Laboratory data

TmNi4Au (MgSnCu4 type, F-43m, 24 atoms per cell, X-ray diffraction) was studied experimentally, and its unit cell volume equals 340.4 Å³.
As measured, VP (P63/mmc, 4 atoms per cell, diffraction) is found to have a unit cell volume of 54.47 Å³.
As measured, La2ZrS5 (Pnma, 32 atoms per cell, 100 K, diffraction) is found to have a unit cell volume of 694.7 Å³.
As measured, EuCoO3 (Pnma, Z = 4, 295 K, powder XRD) is found to have a unit cell volume of 211.2 Å³.
EuPSe3 (P21/c, Z = 4, diffraction) was studied experimentally, and its unit cell volume equals 530 Å³.
As measured, Li2Se (Fm-3m, Z = 4, diffraction) is found to have a unit cell volume of 216.5 Å³.
As measured, BaLa2O4 (Pnma, 28 atoms per cell, X-ray powder diffraction) is found to have a unit cell volume of 499.5 Å³.
VSnRh2 (Fm-3m, 16 atoms per cell, diffraction) was studied experimentally, and its unit cell volume equals 237.4 Å³.